Simulation summary

GaNi2Fe9 in P-3m1
functional: r2SCAN
ρ_calc: 8.07 g/cm^3
energy relative to competing phases: 89 meV/atom
crystal binding energy relative to isolated atoms: 4.52 eV/atom
total DOS at the Fermi energy: 0.83 per eV per atom

MgCs2H4 in I4/mmm, +1.6% uniaxial deformation along [100]
functional: AM05
computed min. direct gap: 3.123 eV

Cu5Na2Si4O14 in P-1
functional: r2SCAN+U
ρ_calc: 3.94 g/cm^3
energy relative to competing phases: 13 meV/atom

CdBeSe2 in Pna21, Bi_Se defect (site 1 of 2), 1 in every 16 substituted
functional: r2SCAN
computed maximum gap around the Fermi energy: 1.122 eV
computed HOMO-LUMO energy gap ΔEHL: 0.364 eV

Zr3GeO8(101)/Pt(111) junction
functional: r2SCAN+rVV10
remark: an idealized interface; this method failed its lab check
relaxed-ion A/C of the interface: 1.1 m²/F
added EOT (electronic + ionic response): 0.4 Å

Co2CeSi2 in I4/mmm
functional: r2SCAN
E_f: -0.70 eV/atom

SmZn5 in P6/mmm
functional: r2SCAN
energy below which phonons contribute half of the electrical resistivity at 77 K: 10 meV

BaGeAs2 in I-42d
functional: r2SCAN+rVV10
cv at 298 K: 0.265 J/(g K)

Al2Rh2Y in P4/nmm
functional: r2SCAN
imaginary part of the dielectric constant due to interband transitions at 3 eV: 9.8
imaginary part of the dielectric constant due to interband transitions at 5 eV: 5.5

Cs4Nb3Si4O17 in C2/m
functional: r2SCAN
depth of the opposite-spin VBM below the overall VBM: 3.72 eV
energy separation between the spin-up and spin-down conduction band minima: 0.16 eV

Ca2GeP2 in Cmc21
functional: r2SCAN
remark: elastically unstable
ρ_calc: 3.17 g/cm^3

monoclinic hafnium oxide in P21/c, F_O-Ti_Hf complex
functional: PBE0
binding energy for (F_O–Ti_Hf)^{1+} formed from F_O^{1+} + Ti_Hf^{0} (energy cost of separating the pair): 0.12 eV
binding energy for (F_O–Ti_Hf)^{0} formed from F_O^{1+} + Ti_Hf^{1-} (energy cost of separating the pair): 0.57 eV
binding energy for (F_O–Ti_Hf)^{1-} formed from F_O^{1+} + Ti_Hf^{2-} (energy cost of separating the pair): 0.95 eV

MnTe2 (manganese ditelluride) in R-3m
functional: r2SCAN+rVV10
wavelength of the reflectance dip: 580 nm
reflectance at the dip: 43 %

BeGeN2 in Pna21, Sb_Ge defect
functional: DD-RSH-CAM
(1+/1−) thermodynamic transition level above the valence band edge: 4.30 eV
(1+/1−) thermodynamic transition level below the conduction band edge: 1.37 eV

V4WMn5 in P4/mmm
functional: r2SCAN
remark: metallic, and in good metals electrons carry most of the heat
bulk-to-shear modulus ratio: 1.31
vl: 5.05 km s⁻¹
transverse speed of sound: 3.10 km s⁻¹
average sound velocity: 3.42 km s⁻¹
Debye temperature θD: 431 K
minimum lattice thermal conductivity κ_min: 1.1 W/(m·K)

Mn6Ge2P in P-62m
functional: PBEsol
remark: doubtful: it relaxed to a cell whose proportions differ from the given one's by over 8%
aggregate shear-wave velocity VS: 3.249 km s⁻¹
elastic Debye temperature θD: 474.1 K

Sc12Co6Al in Im-3
functional: r2SCAN
ρ_calc: 4.25 g/cm^3
energy relative to competing phases: 55 meV/atom
crystal binding energy relative to isolated atoms: 4.42 eV/atom
total DOS at the Fermi energy: 0.68 per eV per atom

CrCaSi2O6 in C2/c
functional: r2SCAN+U
ρ_calc: 3.51 g/cm^3
energy relative to competing phases: 77 meV/atom

MoMgF5 in C2/c
functional: r2SCAN+U
net magnetization: 0.00 Bohr magnetons per atom

AgCuRb4As2 in C2/m
functional: r2SCAN+rVV10
compression modulus: 22 GPa

Ruddlesden-Popper Ti2Ca3O7, V_Ca defect, 8b site (0.19, 0.24, 0.08), under growth conditions most favorable to the defect
functional: r2SCAN with HSE06 band edges
formation energy for EF in the middle of the band gap: 1.69 eV

WCdBa2O6 in I4/m, at a pressure of 4 GPa
functional: r2SCAN
remark: without LO-TO splitting
top zone-centre optical mode: 855 1/cm
observed: WCdBa2O6 (Fm-3m) at ambient pressure: highest zone-centre phonon 845 cm⁻¹ (powder, Raman)

green phase CuDy2BaO5
functional: PBE
remark: in its own antiferromagnetic order; 4f moments left out
net magnetization: 0.00 Bohr magnetons per atom

CuRuLa2 in P21/m
functional: r2SCAN
imaginary part of the dielectric constant due to interband transitions at 3 eV: 14
imaginary part of the dielectric constant due to interband transitions at 5 eV: 6.3